Simulation summary

Q: What does r2SCAN meta-GGA give for LaHfTa5Mo3 [P4/nmm]?
A: The formation energy is -0.09 eV atom⁻¹.

Task: estimate the HSE06 hybrid DFT result for Sr₂P₂S₆ [No. 14].
Answer: calculated smallest direct band-gap energy Eg,dir 4.25 eV

Q: What does optB88-vdW give for PbSnI₄ [No. 166] (+0.5% biaxial strain parallel to (0001))?
A: The effective mass of electrons is 0.37 m_e.

Task: estimate the r2SCAN meta-GGA result for Zr₆Cd₂O [No. 225].
Answer: magnetic moment 0.20 Bohr magnetons per atom

Task: estimate the r2SCAN meta-GGA result for barite-type CsClO₄.
Answer: calculated E_gap 6.57 eV

Task: estimate the r²SCAN, of the electrons alone, at long wavelengths result for GeAsSe [No. 52].
Answer: optical index n 2.808 and linear birefringence 0.545

Task: estimate the GGA-PBE result for A7 Sb (-1% biaxial strain parallel to (0001)).
Answer: lowest optical phonon frequency at Γ (imaginary shown as negative) 111.5 cm-1

Task: estimate the r²SCAN+rVV10 result for ZnSb₂ [No. 96].
Answer: cell volume per atom 26.8 A^3/atom

Q: What does r²SCAN+rVV10 give for ThNCl [No. 129]?
A: The formation energy is -2.51 eV atom⁻¹.

Q: What does revPBE give for Pb₂SnSe₃ [No. 139] (remark: doubtful: the gap is so narrow that the bands may be crossed or inverted)?
A: The calculated E_gap is 0.03 eV.
In the lab, Pb2SnSe3 (alloy, Fm-3m) shows a band gap of 0.1 eV (film, doped, 2 K, infrared Landau-level magneto-spectroscopy).

Task: estimate the DFT-LDA result for LiHgP [No. 216].
Answer: arithmetic mean of the Voigt and Reuss shear moduli 36.96 GPa, polycrystalline Young's modulus (Hill) 93.38 GPa, single-crystal elastic constant C11 105.3 GPa, single-crystal elastic constant C12 46.00 GPa, single-crystal elastic constant C44 42.81 GPa and νH 0.263

Task: estimate the r²SCAN+rVV10 result for CdGaSbS₄ [No. 82].
Answer: formation energy -0.45 eV atom⁻¹